| Formula | Symmetry | Case | Functional | Calculated electronic band gap [eV] | experimental value |
|---|---|---|---|---|---|
| Ca2MgPd3As4 | P-4m2, tetragonal | - | HSE06 | 0.00 | - |
| AuIBr | P-1, triclinic | - | r²SCAN+rVV10 | 0.00 | - |
| Eu5Sn3S12 | Pmc2_1, orthorhombic | - | HSE06 | 0.00 | - |
| half-Heusler titanium cobalt antimonide | - | +0.75% biaxial strain in the (001) plane | GW (G₀W₀@PBE) | 1.40 | - |
| TiMoSi | Pnma, orthorhombic | (001) surface plane, 16.1 Å film | r²SCAN+D3(BJ)-ATM | 0.00 | - |
| TiMoSi6C8 | R3m, rhombohedral | - | OFR2 | 0.00 | - |
| TaPt8 | I4/mmm, tetragonal | - | WC | 0.00 | - |
| ordered AgInS0.5Te1.5 | C2, monoclinic | - | HSE06 | 1.06 | - |
| FrNa2AsS4 | I-42m | +2.25% biaxial strain in the (100) plane, other dimensions held | HSE06 | 3.31 | - |
| Cs3BiSb2O6 | P-3m1, trigonal | - | HSE06 | 2.30 | - |
| molybdenum | Im-3m, cubic | +2.4% uniaxial strain along [001], other dimensions held | HSE06 | 0.00 | unstrained Mo (Im-3m): band gap 0 eV (a metal, no gap) |
| Ca3Al2Ge3O12 | Ia-3d, cubic | - | r²SCANh | 5.53 | optical gap 6.0 eV (garnet, approximate, absorption edge near 210 nm, diffuse reflectance) |
| ZrAuGa | F-43m, cubic | +1.5% uniaxial strain along [001], other dimensions held | HSE06 | 0.87 | - |
| strontium germanate | C2/c, monoclinic | - | HSE06 | 4.86 | SrGeO3 (cubic perovskite, Pm-3m): band gap 2.7 eV |
| C2N2Te2 | P2_12_12_1, orthorhombic | at 2 GPa | GLLB-SC | 3.15 | - |
| BaScGeF | P4/nmm, tetragonal | on the lattice of BaScSiF | GLLB-SC | 1.46 | - |